DFT results

- CdZn3Se3Te (space group P3m1): r²SCAN lowest Γ-point phonon frequency excluding acoustic modes (imaginary reported as negative) 27.72 cm-1
- Y3AlS6 (space group Pnnm): r²SCAN largest principal value of the r2SCAN BTE lattice thermal conductivity tensor at 300 K 1.73 W/(m·K)
- GdCu3(OH)6Cl3 (space group P-3m1): r²SCAN shear modulus μ 28.0 GPa, elastic modulus (E) 73.4 GPa, Poisson ratio 0.31, crystallographic density Dx 4.11 g/cm^3, bulk modulus of elasticity 64.2 GPa, universal elastic anisotropy index 0.91
- CuBr2·4H2O (space group P2_1/c): r2SCAN+rVV10 K0 22 GPa
- In5GaP6 (space group P3m1): GGA-PBEsol calculated bandgap 0.4 eV
- RaCr5Se8 (space group C2/m): r²SCAN formation energy per atom -1.0 eV/atom
- Y4RuPd3 (space group P4/mmm): r²SCAN V/N 21 Å^3/atom
- ScInTe2 (space group R-3m): r2SCAN+rVV10 K0 37 GPa
- CoGa4Al (space group I4/mcm): r²SCAN plasma frequency along the a axis 2.8 eV, plasma energy along the c axis 3.2 eV
- BaMnF4 (space group Cmc2_1): r²SCAN a-axis lattice constant 4.248 Å, unit cell dimension b 15.052 Å, cell length c 5.947 Å; vs measured: a = 4.219, b = 15.098, c = 6.001 Å (245 K, diffraction, on the paper's own axes)
- Zr5Sn2C3 (space group R-3m): PET-OMAD-S (machine-learned potential) V/N 17 Å^3/atom
- Ta3CaN (space group Cmcm): GGA-PBEsol electronic density of states near the Fermi level (within about 0.2 eV) 0.570 states/eV per atom, Hill shear modulus 69.40 GPa, polycrystalline Young's modulus (Hill) 176.2 GPa, polycrystalline Poisson's ratio ν (Hill average) 0.269, longitudinal sound velocity vl (polycrystalline) 4.293 km s⁻¹, aggregate shear-wave velocity VS 2.413 km s⁻¹
- PaTe2Cl2 (space group C2/m): r2SCAN+rVV10 formation energy per atom -1.5 eV/atom
- NbAu2 (10-10) (P6/mmm) on a Ga3PO7 (11-20) (R3m) substrate: r2SCAN+rVV10 (remark: this method failed a lab check: work of separation) work of separation W_sep 3.42 J m⁻²
- Ba3Ag4 (space group C2/m): r²SCAN average Bader volume of Ba 32.4 Å^3, average Bader volume of Ag 34.6 Å^3
- Zr3MnOs2 (space group P-3m1): r²SCAN total magnetic moment per atom 0.0 μ_B/atom
- Cu2ZnSiSeS3 (space group Cm): r²SCAN shear modulus μ 36.5 GPa, elastic modulus (E) 95.6 GPa, Poisson ratio 0.31, crystallographic density Dx 4.41 g/cm^3, bulk modulus of elasticity 83.7 GPa, universal elastic anisotropy index 0.74
- LuCu5 (space group F-43m), (100) surface, ending in half a plane of Cu over 2 Cu: r²SCAN workfunction 4.4 eV
- Yb2InGe2 (space group P4/mbm): r²SCAN average net Bader charge per Yb atom 1.35 e, average net Bader charge per In atom -0.29 e, average net Bader charge per Ge atom -1.21 e
- K2AgBr7 (space group I4/mmm): MS1 hole effective mass (harmonic mean over directions) 0.585 mₑ
- glassy Al2O3-HfO2 (26.1 mol% HfO2, balance Al2O3): r2SCAN with HSE06's shift (remark: a learned potential made the glass) calculated Eg (Tauc) 5.966 eV, n (λ = 633 nm) 1.770
- La2CuAu3Pb4 (space group P-4m2): SCAN+rVV10 (remark: doubtful: it includes the strain energy of another functional's geometry) formation energy per atom -0.5 eV/atom
- Pr5Si2O8(SeO3)3F (space group P-1), Cl on O's site, site 2i at 0.36 0.67 0.09, in the growth that favours it most: r2SCAN with HSE06 band edges formation energy at the VBM for charge state +1 -0.21 eV, formation energy at the VBM for charge state 0 2.00 eV, formation energy at the VBM for charge state -1 4.92 eV
- La2Au3Zn5 (space group Ibam): r²SCAN 5d-projected local density of states at the Fermi level per eV per lanthanum atom 1.09, 4f-projected local density of states at the Fermi level per eV per lanthanum atom 0.12, 5d-projected local density of states at the Fermi level per eV per gold atom 0.068, 3d-projected local density of states at the Fermi level per eV per zinc atom 0.007